Calculated properties

HSE06 gives Cr2 Cu1 Fe1 O7 (space group P1) a theoretical minimum direct band gap of 1.99 eV. HSE06 gives orthorhombic Cu2CdGeS4 (on the r2SCAN structure) a theoretical minimum direct band gap of 1.68 eV. As measured, it has a band gap of 2.05 eV (orthorhombic wurtzite-like, quoted from earlier experiment). HSE06 gives Ag1 Br1 S3 (space group P-1) a theoretical minimum direct band gap of 2.92 eV and a theoretical band gap including spin-orbit coupling of 2.44 eV. HSE06 predicts that HgZn3S4 (space group I-42m) has a theoretical minimum direct band gap of 2.43 eV. HSE06 predicts that F5 O7 V6 (space group P1) has a theoretical minimum direct band gap of 1.93 eV. HSE06 gives Am1 O9 P3 (space group C2221) a theoretical minimum direct band gap of 3.67 eV. HSE06 predicts that InO (space group I4/mmm) has a theoretical minimum direct band gap of 1.63 eV, a mass density of 5.98 g/cm³ and a decomposition energy ΔEd (compound minus competing phases) of -7 meV atom⁻¹. HSE06 gives Ca1 Cu1 O7 P2 (space group P21/c) a theoretical minimum direct band gap of 4.30 eV. HSE06 predicts that Cd7 I12 (space group P2/m) has a theoretical minimum direct band gap of 2.59 eV. HSE06 predicts that Br1 H6 N2 Tl1 (space group C2/c) has a theoretical minimum direct band gap of 4.49 eV, a theoretical band gap including spin-orbit coupling of 4.30 eV and a theoretical minimum direct band gap with spin-orbit coupling of 4.31 eV. HSE06 predicts that C11H11N3O (space group P21) has a theoretical minimum direct band gap of 3.10 eV and a theoretical band gap including spin-orbit coupling of 3.09 eV. HSE06 gives As4 Cd1 In4 Se1 (space group R3m) a theoretical minimum direct band gap of 0.44 eV. HSE06 predicts that FeO (space group C2/m) has a theoretical minimum direct band gap of 2.62 eV. HSE06 gives O7 Pt2 Sc2 (space group Fd-3m) a theoretical minimum direct band gap of 4.06 eV, a theoretical band gap including spin-orbit coupling of 3.49 eV and a theoretical minimum direct band gap with spin-orbit coupling of 3.85 eV. HSE06 gives CsNaTiS3 (space group C2/c) a theoretical minimum direct band gap of 2.33 eV and a theoretical band gap including spin-orbit coupling of 2.33 eV. HSE06 gives BiIBr4 (space group C2/c) a theoretical minimum direct band gap of 2.86 eV, a theoretical band gap including spin-orbit coupling of 1.93 eV and a theoretical minimum direct band gap with spin-orbit coupling of 2.08 eV. HSE06 predicts that alpha-TeO2 has a theoretical minimum direct band gap of 4.21 eV, a theoretical band gap including spin-orbit coupling of 4.06 eV and a theoretical minimum direct band gap with spin-orbit coupling of 4.11 eV. As measured, it has a smallest direct gap of 3.79 eV (alpha-TeO2 (paratellurite), powder, diffuse reflectance spectroscopy) and an optical gap of 3.75 eV (α). HSE06 gives Br1 Rh1 Te1 (space group P3m1) a theoretical minimum direct band gap of 2.04 eV, a theoretical band gap including spin-orbit coupling of 1.30 eV and a theoretical minimum direct band gap with spin-orbit coupling of 1.96 eV. HSE06 gives Cl6 Ni1 Pd1 (space group P-31c) a theoretical minimum direct band gap of 2.48 eV. HSE06 predicts that Ca1 Cl3 Na1 (space group R-3) has a theoretical minimum direct band gap of 6.91 eV. HSE06 gives C12H8CuN4O2 (space group P21) a theoretical minimum direct band gap of 3.34 eV. LC-ωPBE predicts that monoclinic Ag3VO4 (on the r2SCAN structure) has a theoretical minimum direct band gap of 7.67 eV. HSE06 gives defect pyrochlore TlTaO3 a theoretical minimum direct band gap of 1.99 eV. HSE06 gives Ba2In2Se5 (space group Pbca) a theoretical minimum direct band gap of 2.37 eV. r²SCAN+rVV10 gives AuAsS4 (space group P-1) a theoretical minimum direct band gap of 1.47 eV and a theoretical band gap including spin-orbit coupling of 1.23 eV. HSE06 gives At1 S1 Sr1 (space group C2/m) a theoretical minimum direct band gap of 3.54 eV, a theoretical band gap including spin-orbit coupling of 2.78 eV and a theoretical minimum direct band gap with spin-orbit coupling of 2.81 eV. HSE06 gives Cl6 Mg1 Mn1 Tl1 (space group P-3) a theoretical minimum direct band gap of 1.76 eV and a theoretical band gap including spin-orbit coupling of 1.57 eV. HSE06 predicts that As3 Be2 Ge2 P1 (space group C2) has a theoretical minimum direct band gap of 1.71 eV and a theoretical band gap including spin-orbit coupling of 1.24 eV. r2SCAN gives Cs1 Mg1 O4 V1 (space group P21/m) a theoretical minimum direct band gap of 4.00 eV. r2SCAN predicts that Ir3 Mg1 O6 (space group P21) has a theoretical minimum direct band gap of 0.15 eV and a theoretical band gap including spin-orbit coupling of 0.00 eV. HSE06 gives Cl4 Pb1 Pt1 (space group Cmc21) a theoretical minimum direct band gap of 3.12 eV, a theoretical band gap including spin-orbit coupling of 2.68 eV, a mass density of 5.01 g/cm³ and a decomposition energy ΔEd (compound minus competing phases) of 26 meV atom⁻¹. HSE06 predicts that B1 Ga1 Mg1 O4 (space group Pnma) has a theoretical minimum direct band gap of 5.31 eV and a theoretical band gap including spin-orbit coupling of 5.29 eV.